Calculated properties

TlGaS2 (space group I-4m2) | HSEsol | computed lowest direct bandgap 2.39 eV | computed fundamental gap including spin–orbit effects 1.41 eV | D_calc 6.24 g/cm^3 | ΔE vs. competing phases 60 meV/atom; vs measured: TlGaS2 (C2/c): density = 5.72 g/cm³ (single crystal, 293 K); TlGaS2 (monoclinic layered, C2/c): band gap = 2.46 eV (300 K); TlGaS2 (monoclinic, C2/c): smallest direct gap = 2.62 eV (single crystal, low temperature, exciton peak plus estimated exciton binding energy, exciton absorption)
tetragonal LiSn₂ (space group I4₁/amd, No. 141) | r2SCAN | width of the hyperbolic energy window 0.00 eV | chroma √(a*² + b*²) 3 | lightness in CIE L*a*b* colour space 91 | colour coordinate a* 0.00 | CIELAB yellow-blue coordinate b* 3 | plasma energy (minimum over polarisation directions) 5.53 eV
triclinic Ca₃La₂YO₃(BO₃)₃ (space group P1, No. 1) | DD-r²SCANH with spin-orbit coupling | computed band gap 7.1 eV
FeTa3S6 (space group P6322) | r2SCAN | computed band gap 0.0 eV; vs measured: band gap = 0 eV (metallic, no gap)
AlTi4N3 (space group P63/mmc) | r2SCAN | √⟨v_F²⟩ 2.99 10⁵ m/s
rhombohedral InAlO₃ (space group R3m, No. 160), (10-10)-plane biaxial strain: -0.75% | PBE | lowest zone-center optical phonon frequency (negative if imaginary) 178.2 cm^-1
rhombohedral Th₆SiP₇ (space group R3, No. 146) | r2SCAN | integrated solar absorptance A_sol of an optically flat surface 55 % | localized surface plasmon resonance quality factor −ε_1/ε_2 at 633 nm 0.00 | reflectance (633 nm) 45 % | visible light transmission (VLT) at 10 nm film thickness 28 % | polarised reflectance contrast ΔR at 633 nm 3 points | intermediate-to-maximum principal plasma frequency ratio 1
cubic LaZn (space group Pm-3m, No. 221), ε_biax = -1.5% in the (110) plane, all other strains zero | PBEsol | mean distance to the closest neighbouring atom 3.147 Å | minimum first-shell distance around Zn 3.147 Å | distance from Zn to its farthest first-shell neighbor 3.179 Å
trigonal Al₂PSb (space group P3m1, No. 156), under 1 GPa | PBEsol | lowest zone-center optical phonon frequency (negative if imaginary) 60.60 cm^-1
cubic ScRuPtAl (space group F-43m, No. 216) | r2SCAN | net spin moment 0.0 μB per atom
hexagonal K₃Ta₃O₆(BO₃)₂ (space group P-62m, No. 189) | r2SCAN | D_calc 5.54 g/cm^3 | ΔE vs. competing phases -17 meV/atom | cohesive energy of the solid 6.51 eV atom⁻¹; vs measured: density = 5.61 g/cm³ (single crystal, measured density)
cubic YB₆ (space group Pm-3m, No. 221), under 5 GPa | r2SCAN (remark: doubtful) | conduction-electron mean free path at 300 K 4.140 nm
Cu2NiO3 (space group P-1) | r2SCAN | D_calc 6.72 g/cm^3 | cohesive energy of the solid 4.35 eV atom⁻¹
monoclinic BaYb₄O₅ (space group C2/m, No. 12) | r2SCAN | volume 15 Å³ per atom
NaNiSe (space group P4/nmm), double counting: fixed, kelvin: 600 | PBEsol+DMFT at 600 K with a fixed double counting | magnetic-ion contribution to the states at the poorer edge of the DMFT gap (0 if there is no gap or a wide band sets it) 67 %
MgMnAl2O6 (space group R3) | r2SCAN | net spin moment 0.3 μB per atom